* CdPb3Se3Te (No. 160): LDA bulk modulus B0 30 GPa
* N3Y2Zr (No. 164): r2SCAN bulk modulus B0 200 GPa
* titanite-type CaO5Si2 (No. 15): rVV10, Reuss's bound, as under hydrostatic pressure bulk modulus B0 158 GPa [measured: bulk modulus 178.2 GPa (single crystal, single-crystal X-ray diffraction to 5.9 GPa)]
* CaGaGeLa (No. 38), constrained to the CaLaGaSi lattice: PBEsol bulk modulus B0 61 GPa
* Co3CrP4 (No. 6): r2SCAN bulk modulus B0 173 GPa
* matlockite-type lead fluorobromide: r2SCAN+D3, Reuss's bound, as under hydrostatic pressure bulk modulus B0 43 GPa
* LiNOZr (No. 187): PBEsol bulk modulus B0 168 GPa
* CuMg5Rh (No. 123): HSE06 bulk modulus B0 57 GPa
* HfLaRh (No. 129): r2SCAN bulk modulus B0 91 GPa
* LaRhSn2 (No. 63): r2SCAN bulk modulus B0 91 GPa
* NaNO2 (Imm2): r2SCAN+D4 bulk modulus B0 32 GPa [measured: bulk modulus 21.9 GPa (single crystal, diamond-anvil single-crystal XRD)]
* BiSeTe (No. 12): PBEsol bulk modulus B0 32 GPa
* nickel germanide (No. 189): r2SCAN bulk modulus B0 147 GPa
* hexagonal FeInO3 (P63/mmc): r2SCAN+U bulk modulus B0 188 GPa
* Al2CuHf2Pd (No. 12): SevenNet-0 (machine-learned potential) bulk modulus B0 135 GPa
* Pt8Rh (No. 139): r2SCAN bulk modulus B0 256 GPa
* Ge2NiO6Zn (No. 15): r2SCAN+U bulk modulus B0 125 GPa
* S8TiV4 (No. 194): r2SCAN bulk modulus B0 68 GPa
* TlNbO2F2 (Cm): r2SCAN+rVV10 bulk modulus B0 42 GPa
* PSc4SiTe2 (No. 10): r2SCAN bulk modulus B0 78 GPa
* AlGaNi2Sr (No. 119): MACE-MPA-0 (machine-learned potential) bulk modulus B0 66 GPa
* Co2P (Pm): r2SCAN bulk modulus B0 223 GPa
* CaGa2Mg4 (No. 136): r2SCAN bulk modulus B0 44 GPa
* Cs3O14V5 (No. 157): r2SCAN bulk modulus B0 42 GPa
* Ni6TiW (No. 123): r2SCAN bulk modulus B0 238 GPa
* TeZr7 (No. 225): r2SCAN bulk modulus B0 96 GPa
* CdF6SrZn (No. 149): PBEsol bulk modulus B0 67 GPa
* Cu8Mn (No. 139): r2SCAN bulk modulus B0 151 GPa
* BiGeLa4Te2 (No. 10): r2SCAN+rVV10 bulk modulus B0 58 GPa
* LuCrO4 (I41/amd): r2SCAN+U bulk modulus B0 149 GPa
* BaGe2PbRu (No. 107): SevenNet-l3i5 (machine-learned potential) bulk modulus B0 68 GPa
* TiMoCo2Ge2 (P-42c): r2SCAN+rVV10 bulk modulus B0 196 GPa